Crystal  Symmetry  Case  expt.  Method  Volume [Å3/atom]
BeZr2P  P2_1/m  -  -  r²SCAN  16.1
In3AuRh2Ti3Mg2  I-4m2  -  -  r²SCAN  17.8
La2CuSbS5  Cmc21  -  -  r²SCAN  23.5
Tl2Pb4La4Ti5O21  P4/m  -  -  r²SCAN  15.1
TaAu5  P-62m  -  -  EAM (force field)  17.5
Ba2Rh2Si5Ge  Amm2  -  -  HSE  19.4
Ga2PN  Cm  -  -  GGA-PBEsol  15.4
hexagonal GaP  -  +0.8% axial strain in the [11-20] direction  unstrained GaP (F-43m): volume = 20.24 Å³/atom (diffraction)  r²SCAN  20.3